Calculated properties

compound, space group, system, method, remark, result, expt.
In2SiTe6, C2/c, -, DFT-HSE06, -, calculated least direct gap 1.40 eV; calculated band gap with spin-orbit coupling 1.23 eV; calculated least direct gap with spin-orbit coupling 1.33 eV, -
AlSiAs3, Pnma, -, DFT-HSE06, -, calculated least direct gap 1.36 eV; calculated band gap with spin-orbit coupling 0.45 eV, -
In2AsP, I-42d, -, DFT-HSE06, -, calculated least direct gap 0.91 eV; calculated band gap with spin-orbit coupling 0.85 eV, -
Cs5P2Br2, Cmce, -, DFT-HSE06, -, calculated least direct gap 0.75 eV, -
CdBe2Se3, Cmc21, -, DFT-HSE06, -, calculated least direct gap 3.44 eV, -
Ba2SeO5, I4mm, -, DFT-HSE06, -, calculated least direct gap 3.86 eV, -
Be3WN4, Pmn21, -, DFT-HSE06, -, calculated least direct gap 4.54 eV; calculated band gap with spin-orbit coupling 4.13 eV; density 6.27 g/cm³; energy above competing phases 47 meV/atom, -
C13H17NO2S, P-1, -, DFT-HSE06, -, calculated least direct gap 4.21 eV; calculated band gap with spin-orbit coupling 4.15 eV, -
CsRbEu2Bi2, P4mm, -, DFT-HSE06, -, calculated least direct gap 1.33 eV, -
RbTlCdBr6, P312, -, DFT-HSE06, -, calculated least direct gap 2.71 eV; calculated band gap with spin-orbit coupling 2.52 eV; calculated least direct gap with spin-orbit coupling 2.56 eV, -
LaScS3, Pnma, -, DFT-HSE06, -, calculated least direct gap 2.79 eV; calculated band gap with spin-orbit coupling 2.78 eV, -
HfV2O6, Pbcn, -, HSEsol, -, calculated least direct gap 1.97 eV; density 7.03 g/cm³; energy above competing phases 8 meV/atom, -
(NH4)2CrF5·6H2O, P-3c1, -, DFT-HSE06, -, calculated least direct gap 6.00 eV, -
Na2TbPuTe4, P2/m, -, r²SCAN+rVV10, 4f levels left out, calculated least direct gap 0.90 eV, -
CsNaFeBr4, P-1, -, DFT-HSE06, -, calculated least direct gap 3.60 eV, -
CaFeV(P2O7)2, P1, -, DFT-HSE06, -, calculated least direct gap 2.58 eV, -
CsK2AuO2, Pnma, -, DFT-HSE06, -, calculated least direct gap 3.47 eV; calculated band gap with spin-orbit coupling 3.29 eV; calculated least direct gap with spin-orbit coupling 3.36 eV, -
yttrium aluminum garnet (Y3Al5O12), -, on the r2SCAN structure, an optimally tuned hybrid with spin-orbit coupling, -, calculated least direct gap 7.61 eV, band gap 6.6 eV (garnet)
CsAlH2, Cmcm, -, DFT-HSE06, -, calculated least direct gap 1.39 eV; calculated band gap with spin-orbit coupling 1.39 eV, -
Cs2Ce2Se3S, P3m1, -, DFT-HSE06, -, calculated least direct gap 2.96 eV, -
NaYSiS4, P21, -, DFT-HSE06, -, calculated least direct gap 3.83 eV; calculated band gap with spin-orbit coupling 3.75 eV, -
gallium(III) phosphate, R-3, -, DFT-r2SCAN, -, calculated least direct gap 5.60 eV, GaPO4 (P3121): band gap 7.1 eV
Zr2ON2, P1, -, DFT-HSE06, -, calculated least direct gap 2.88 eV; calculated band gap with spin-orbit coupling 2.65 eV, -
samarium(III) oxyiodide, P4/nmm, -, DFT-HSE06, 4f levels left out, calculated least direct gap 4.71 eV; calculated band gap with spin-orbit coupling 4.24 eV; calculated least direct gap with spin-orbit coupling 4.37 eV, -
Bi2O2ICl, P4mm, -, r²SCAN+rVV10, -, calculated least direct gap 2.36 eV, -
Li2Y2USe6, C2/m, -, DFT-HSE06, -, calculated least direct gap 2.56 eV, -
CaAg2SnF8, P2/m, -, DFT-HSE06, -, calculated least direct gap 3.23 eV; calculated band gap with spin-orbit coupling 3.18 eV; calculated least direct gap with spin-orbit coupling 3.18 eV, -
Ba2Ni7F18, P-1, -, DFT-HSE06, -, calculated least direct gap 6.10 eV, -
Ba3CeMn2O9, P-3m1, -, r²SCAN+U, -, calculated least direct gap 1.83 eV, -
CsGaUS4, P21/m, -, r²SCAN+rVV10, -, calculated least direct gap 0.85 eV, -
Na2BCl5, Cm, -, DFT-HSE06, -, calculated least direct gap 5.60 eV; calculated band gap with spin-orbit coupling 5.51 eV, -
C6H4Cl2N2NiO, P2/c, -, DFT-HSE06, -, calculated least direct gap 2.83 eV, -